* γ′-tetracobalt nitride, [111] axis strained uniaxially by -2%: r2SCAN a 3.698 angstrom, density 8.205 g/cm3, average nearest-neighbor distance ⟨dNN⟩ 1.997 angstrom, distance from cobalt to the closest atom in its first coordination shell 1.849 angstrom, first-shell Co bond distance (max.) 2.638 angstrom, average strain perpendicular to the loading direction 0.734 %; vs expt.: unstrained Co4N (Pm-3m): a = 3.738 Å
* C14H12N2S4 in P-1: rVV10 (remark: doubtful) a 4.443 angstrom
* rhombohedral antimony(III) telluride in R-3m: PBE a 4.328 angstrom, c-axis lattice parameter 32.980 angstrom; vs expt.: a = 4.25, c = 30.48 Å (hexagonal)
* LiNbO3-type nickel(II) titanate, F_{O}, 1 out of 24: r2SCAN (remark: not the ground state) a 5.014 angstrom, c-axis lattice parameter 13.85 angstrom, average distance from the dopant site to its 4 nearest neighbors 2.143 angstrom, change in average atomic volume 0.672 %
* Mg2Pt4Pd2B (magnesium platinum palladium boride) in I4/mmm: r2SCAN a 5.652 angstrom, c-axis lattice parameter 8.237 angstrom, density 13.29 g/cm3, average nearest-neighbor distance ⟨dNN⟩ 2.243 angstrom
* Ni5B3 (nickel boride) in Fmmm, Au_{Ni} (4-fold site), 1 out of 20: r2SCAN a 7.387 angstrom, b-axis length 7.404 angstrom, c-axis lattice parameter 10.20 angstrom, average distance from the dopant site to its 4 nearest neighbors 2.202 angstrom, change in average atomic volume 3.385 %
* ordered BaAgAs0.5Sb0.5 in P-6m2: r2SCAN a 4.755 angstrom, c-axis lattice parameter 9.154 angstrom, density 6.365 g/cm3, average nearest-neighbor distance ⟨dNN⟩ 3.004 angstrom, minimum nearest-neighbour distance 2.745 angstrom
* C6H4BBrO2 in C2/c, -2.25% biaxial strain in the (001) plane: HSE06+D3 a 10.43 angstrom, b-axis length 9.881 angstrom, c-axis lattice parameter 7.289 angstrom, density 2.003 g/cm3, average nearest-neighbor distance ⟨dNN⟩ 1.243 angstrom, distance from hydrogen to the closest atom in its first coordination shell 1.080 angstrom; vs expt.: C6H4BBrO2 (C2/c): a = 10.725, b = 10.068, c = 7.208 Å (120 K, X-ray diffraction, on the paper's own axes)
* alpha-anhydrous borax: r2SCANh a 6.503 angstrom, b-axis length 8.601 angstrom, c-axis lattice parameter 10.429 angstrom, unit cell angle ∠(b, c) 93.14 °, angle between the a and c axes 94.79 °, unit cell angle ∠(a, b) 90.57 °
* rhombohedral boron nitride: r2SCAN+rVV10 a 2.502 angstrom, c-axis lattice parameter 9.681 angstrom, density 2.355 g/cm3, average nearest-neighbor distance ⟨dNN⟩ 1.445 angstrom, distance from nitrogen to the closest atom in its first coordination shell 1.445 angstrom, first-shell N bond distance (max.) 1.445 angstrom; vs expt.: a = 2.504, c = 10.01 Å (rhombohedral, hexagonal axes), density = 2.25 g/cm³ (rhombohedral)
* PdGa in Pm-3m: r2SCAN a 3.078 angstrom, density 10.03 g/cm3, average nearest-neighbor distance ⟨dNN⟩ 2.665 angstrom
* PdBiSe in P213: r2SCAN a 6.501 angstrom, density 9.534 g/cm3, average nearest-neighbor distance ⟨dNN⟩ 2.682 angstrom, mean nearest-neighbour (NN) distance of selenium for a coordination number of 4 2.678 angstrom; vs expt.: a = 6.432 Å, density = 9.86 g/cm³ (padmaite, calculated from X-ray cell)
* rhombohedral tetracesium lead hexabromide: PBEsol a 13.596 angstrom, c-axis lattice parameter 17.144 angstrom; vs expt.: a = 13.695, c = 17.303 Å (single crystal, single-crystal X-ray diffraction)
* Mn4CuS8 (manganese copper sulfide) in F-43m: r2SCAN (remark: not the ground state) a 9.763 angstrom, density 3.853 g/cm3, average nearest-neighbor distance ⟨dNN⟩ 2.310 angstrom, minimum nearest-neighbour distance 2.248 angstrom
* C13H10N4Te5 in C2: HSE06+D3 a 19.43 angstrom, b-axis length 6.759 angstrom, c-axis lattice parameter 7.943 angstrom, density 2.931 g/cm3, average nearest-neighbor distance ⟨dNN⟩ 1.294 angstrom, interaxial angle β in the conventional cell 110.9 °
* RuPtAl2 in P4/mmm, Au substituting for Pt, 1 in 8: r2SCAN a 4.179 angstrom, c-axis lattice parameter 3.135 angstrom, average distance from the dopant site to its 8 nearest neighbors 2.653 angstrom, change in average atomic volume 0.625 %